Compound; Space group; Method; Mn²⁺ emission energy [eV]
orthorhombic Mg3Cs4Cl10; No. 64; a hybrid's calculation of manganese's light (HSE06 ΔSCF on r2SCAN+U's structure, scaled to measurement); 2.009
orthorhombic MgSeO3 (magnesium selenite); No. 62; a hybrid's calculation of manganese's light (HSE06 ΔSCF on r2SCAN+U's structure, scaled to measurement); 1.805
tetragonal Be2CdCaF8; No. 119; a hybrid's calculation of manganese's light (HSE06 ΔSCF on r2SCAN+U's structure, scaled to measurement); 2.63
tetragonal Y2CaS2F4; No. 139; a hybrid's calculation of manganese's light (HSE06 ΔSCF on r2SCAN+U's structure, scaled to measurement); 2.51